Computed values

Q: What does r2SCAN+rVV10 give for amorphous 61.5In2O3-29.1ZnO-9.4Al2O3 (mol%) (remark: a learned potential made the glass)?
A: The density is 6.354 g/cc, the E-modulus is 107.004 GPa, the mean cation coordination number is 5.252, the average nearest-neighbor bond length is 2.098 angstrom and the energy of formation is -1.904 eV per atom.

Task: estimate the r2SCAN result for La2MgNi16 in No. 160.
Answer: electronic DOS at the Fermi energy 1.03 per eV per atom

Task: estimate the r2SCAN+rVV10 with HSE06 band edges result for HfS2 on PtTeSe (remark: this method failed a lab check: barrier for holes).
Answer: hole barrier from the bottom layer into the top layer 1.19 eV

Q: What does HSE06 + spin-orbit coupling give for an InAsP (75% P)/In0.5Al0.5As0.75P0.25 heterostructure grown on InP(001)?
A: The electron barrier from the first layer into the second layer is 0.446 eV, the hole barrier from the first layer into the second layer is 0.049 eV, the computed band gap Eg of the first layer is 1.094 eV and the computed band gap Eg of the second layer is 1.588 eV.

Task: estimate the BEEF-vdW, on RPBE's structures result for the (001) surface of Li2BaIn in Pmmn.
Answer: E_ads of COOH (BEEF-vdW) -1.63 eV, BEEF-vdW adsorption energy of COOH relative to that of HCOO 1.68 eV and E_ads of HCOO (BEEF-vdW) -3.32 eV

Task: estimate the r2SCAN and HSE06 result for Gd7LuO12 in No. 24.
Answer: maximum thickness-shear electromechanical coupling coefficient k² 0.0 %, largest thin-film piezoelectric coefficient e31,f 0.01 C m⁻² and maximum energy harvesting figure of merit 0 GPa

Q: What does MACE-MPA-0 (machine-learned potential) give for ScNi in Pm-3m?
A: The formation energy is -0.5 eV per atom.
When it is measured, the formation enthalpy is -89.3 kJ/mol (by direct synthesis calorimetry).

Task: estimate the r2SCAN result for Y3As2S in Immm.
Answer: free-carrier plasma frequency 4.3 eV, RMS Fermi speed 0.83 ×10⁶ m/s, ħω_ln 20 meV, Allen–Dynes root-mean-square phonon frequency ω2 22 meV, Eliashberg function moment 2∫ω α²F(ω) dω 110 meV² and phonon energy at 50% of the integrated e-ph coupling strength λ 21 meV

Task: estimate the r2SCAN result for Nb12Zn3Sn in No. 47.
Answer: unscreened free-carrier plasma energy ħω_p 3.17 eV, minimum principal-axis bare plasma energy ħω_p,min 2.79 eV, position of the lowest plasmon resonance 19.06 eV, negative of the ratio of the real to the imaginary part of the permittivity at 633 nm 0.23, total solar absorptance of an opaque surface 35 % and visible transmittance T_vis at a film thickness of 10 nm 19 %

Q: What does r2SCAN with HSE06 band edges give for N on O's site in ilmenite-type LiNbO3 in R-3 (remark: further charges may be stable)?
A: The (-1/+3) CTL above the VBM is 2.37 eV and the (-1/+3) CTL below the CBM is 3.13 eV.

Task: estimate the HSE06+D3(BJ) result for GeBiSe3 in No. 148 (with the lattice vectors of SiBiSe3).
Answer: computed Eg (direct) 0.744 eV

Q: What does r2SCAN give for La12Ni6Au in No. 204?
A: The shear modulus is 12 GPa and the E-modulus is 34 GPa.